BaCa2YPt [P4/mmm] was studied in r2SCAN, where its R(450 nm) equals 47 %, its R(550 nm) equals 53 %, its R(633 nm) equals 49 % and its R(650 nm) equals 50 %.
Within r2SCAN, Zr2Cu2In [Cmmm] is found to have a free-carrier plasma frequency of 3.13 eV, an rms electron group velocity at EF of 3.59 ×10⁵ m/s, a bulk resistivity × electron mean free path of 19.6 ×10⁻¹⁶ Ω m², a minimum plasma frequency of 2.20 eV, a plasma frequency along the direction where it is highest of 3.90 eV and a resistivity–mean free path product along the best axis of 12.3 ×10⁻¹⁶ Ω m².
The Fe_Ge defect in A15 niobium-germanium (1 in 8) was studied in PET-OMat-S (machine-learned potential), where its ΔE_sub equals 1.3 eV.
Within r2SCAN+D4, platinum sesquisulfide [C2/m] is found to have a computed direct gap Eg^dir of 0.57 eV.
Within PET-MAD-S 1.6 (machine-learned potential), MgCd2S3 [P-3m1] (+3% biaxial strain in the (0001) plane) is found to have a mean atomic volume of 20 Å^3/atom.
Sr2CoCuP2(11-20) surface [P-6m2] (7.8 Å film) was studied in HSE12s, where its net magnetization equals 0.3 μB per atom.
Within TASK, AgH4WNSe4 [I-4] (on the lattice of AgH4WNS4) is found to have a median of the energy distribution of optical transitions of 4.384 eV.
Within r2SCAN+rVV10, α-V2O5 [Pmmn] is found to have an average linear TEC at T = 100 K of 8.9 ×10⁻⁶ K⁻¹, an average linear TEC at T = 200 K of 11.8 ×10⁻⁶ K⁻¹, an average linear TEC at T = 300 K of 12.8 ×10⁻⁶ K⁻¹ and an average linear TEC at T = 400 K of 13.2 ×10⁻⁶ K⁻¹. In experiments on it, the linear thermal expansion coefficient is 17.2 10⁻⁶/K (303 to 902 K, X-ray powder diffraction).
BaReF6(11-20) surface [R-3m] (7.5 Å film) was studied in PBEsol, where its surface electron affinity equals 4.0 eV.
Within PET-MAD-S 1.6 (machine-learned potential), SnGeTe4 [P-42c] is found to have a mean atomic volume of 37 Å^3/atom.
La3PtAu2 [Immm] was studied in r2SCAN, where its formation energy equals -1.0 eV per atom.
Within BLYP, Ni3GaC [Pm-3m] is found to have a mean atomic volume of 12 Å^3/atom.
Within PET-OMat-S (machine-learned potential), KLiWO4 [I-4] is found to have a bulk modulus B of 24 GPa.
Within r2SCAN, Co13Ir2 [P-1] is found to have a μ0M of 1.78 T and a Fermi-level spin polarization of -60 %.
MgAgAu2 [I4/mmm] was studied in PBEsol + SOC, where its total e–ph coupling constant equals 0.26, its relative contribution of the three lowest phonon branches to λ equals 47 %, its Tc equals 0.00 K, its anisotropic superconducting transition temperature equals 0.00 K, its electronic heat capacity coefficient renormalised by electron-phonon coupling equals 3.5 mJ/(K² mol of formula units) and its D(EF) including both spins equals 0.30 per eV per atom.
NaBa2O [Cmme] was studied in PBEsol, where its bulk modulus B equals 11 GPa.
Within r2SCAN, Ba2AgAu3In4 [P-4m2] is found to have a L* (CIELAB colour) of 85, a CIELAB red-green coordinate a* of 0.00, a b* coordinate in CIELAB colour space of 5 and a C* of 5.
Within r2SCAN+U, NiVO4 [Cmcm] is found to have an energy above the convex hull of 132 meV atom⁻¹ and a crystal density of 4.30 g/cm^3.
Within r2SCAN+rVV10 with HSE06 band edges, the K_Ba defect in BaThBr6 [Pmma] (in the growth that favours it most) (remark: further charges may be stable) is found to have a defect formation energy of the 0 charge state for EF at the valence band edge of 1.20 eV and a defect formation energy of the -1 charge state for EF at the valence band edge of 2.13 eV.
Within r2SCAN+rVV10 with dielectric-dependent hybrid r2SCAN band edges, tetragonal AlInAs2(112) [zincblende (110)] on top of tetragonal CdSnAs2(110), coincidence cell 3 (remark: not checked against measurements) is found to have a valence-band edge of AlInAs2 above that of CdSnAs2 of -0.35 eV and a conduction-band edge of AlInAs2 above that of CdSnAs2 of 1.05 eV.
Within r2SCAN+SOC, PdIn2 [I4/mcm] is found to have an electronic density of states near the Fermi level (within about 0.4 eV) of 0.399 states/eV per atom.
Rh4SnAs3 [Imm2] was studied in r2SCAN, where its unscreened Drude plasma energy equals 3.16 eV, its smallest eigenvalue of the unscreened plasma frequency tensor equals 2.90 eV, its lowest plasmon energy equals 20.14 eV, its percentage of solar radiation absorbed by an opaque slab equals 47 %, its luminous transmittance of a 10 nm thick film equals 24 % and its hyperbolic spectral bandwidth Δ(ħω) equals 0.00 eV.
In2S5 [Cc] was studied in r2SCAN+rVV10, where its E_nonpolar − E_polar equals 122 meV atom⁻¹.
Within PBEsol, VW2GeSi5(0 1 0) surface [Fmm2] (13.6 Å film) is found to have a WF of 4.4 eV.